The ionization energy is 8.42 eV for polonium (Po) and 12.97 eV for chlorine (Cl).